Computed values

hafnium titanate (HfTiO4) (I41/a, No. 88), Al(Ti) by r²SCAN with HSE06 band edges → no. of unpaired e⁻ (charge +1) 0.00, no. of unpaired e⁻ (charge 0) 1, no. of unpaired e⁻ (charge -1) 0.00
scandium oxide bromide (ScOBr) (Pmmn, No. 59), neutral V(Sc), Sc-rich growth conditions by r²SCAN+rVV10 → defect formation energy 11.44 eV
C4H12AlLi (P21/c) by r²SCAN+rVV10 → convex hull distance ΔE_hull 45 meV per atom, cohesive energy per atom 3.80 eV/atom, ρ 0.96 g/cm³
GaTa(PO4)2(SO4) (Cc, No. 9) by HSE06 → optical permittivity ε_opt 2.77, refractive index n 1.66, Δn 0.033, normal-incidence reflectivity from ε_∞ 0.062, optical polarizability 20.3 Å³ per formula unit
Hf3Si (Pm-3m, No. 221), (1 1 1) slab, 9.7 Å thick by GAM → work function 4.03 eV
Tm2Te4O11 (C2/c, No. 15) by r2SCAN → number of 5d electrons per thulium atom in filled states 1.1, normalized first moment of the occupied Tm 5d projected density of states about the VBM -3.44 eV, number of 5s electrons per tellurium atom in filled states 1.3, normalized first moment of the occupied Te 5s projected density of states about the VBM -8.12 eV, number of 5p electrons per tellurium atom in filled states 1.9, normalized first moment of the occupied Te 5p projected density of states about the VBM -4.35 eV
FeCoSi (Pnma), double counting: fixed, bands: pbesol, kelvin: 600 by PBEsol+DMFT at 600 K with a fixed double counting, paramagnetic → energy gap from paramagnetic DMFT 0.0 eV, effective mass enhancement from dynamical mean-field theory 1.70, DMFT electronic specific heat coefficient per formula unit 17.5 mJ/(mol K²), largest long-lived local moment of the paramagnet along a single axis from dynamical mean-field theory 0.70 μB, largest DMFT instantaneous local moment m_inst along the spin quantisation axis 1.81 μB
wurtzite zinc monoselenide (P63mc, No. 186), under biaxial strain of +2% in the (11-20) plane by PBEsol → atomic volume 23.0 Å^3/atom; vs measured: unstrained ZnSe (P63mc): volume 22.39 Å³/atom (diffraction)
AgMg2GaSe4 (I-42m, No. 121), (1 1 0) slab, AgGaSe2-terminated, with Se beneath, from the bulk band edges by r²SCAN+rVV10 → CBM depth below vacuum 4.24 eV
Pb2Cu(BO3)2 (P21/c, No. 14) by r²SCAN+U → magnitude of the Cu spin magnetic moment with spin-orbit coupling 0.69 μB, net spin magnetisation including spin-orbit coupling 1.00 μB per formula unit
K2Ag2HgCl6 (C2/m) by r²SCAN+rVV10 shifted to the HSE06 gap → zero-frequency electronic refractive index 1.83, optical permittivity ε_opt 3.35, real part of the complex refractive index at 589 nm 1.88, static electronic birefringence 0.047, birefringence (λ = 589 nm) 0.035, Abbe value 23
TlAgMoO4 (P21/m, No. 11) by r²SCAN shifted to the HSE06 gap → direct optical absorption onset E_onset at 1 μm⁻¹ 3.65 eV, calculated energy difference ΔE (absorption onset minus band gap) 0.06 eV, direct optical absorption onset E_onset at 10 μm⁻¹ 4.17 eV, direct absorption coefficient at 589 nm 0.00 per μm, ideal solar cell efficiency for a 0.5 μm thick absorber with direct absorption only 0.7 %